DFT results

1. c-boron nitride, (001) biaxial strain, ε = +0.5%: PBEsol volume 6 A^3/atom; vs measured: unstrained BN (F-43m): volume = 5.91 Å³/atom (diffraction)
2. CuS2 (Pa-3): PBEsol incompressibility 94 GPa; vs measured: bulk modulus = 98.8 GPa (powder, X-ray diffraction to 7 GPa)
3. YbTaON₂ (Pnma): r2SCAN crystal density 10.98 g/cm^3, cohesion energy 6.47 eV/atom, total density of states (TDOS) at EF 0.36 per eV per atom
4. KNiAlF6 (P312): r2SCAN+rVV10 (remark: the magnetic order is undecided) maximum local magnetic moment 1.72 μB, μ_0M_s 0.18 T, energetic preference for ferromagnetism over the lowest-lying alternative ordering 0.0 meV per magnetic atom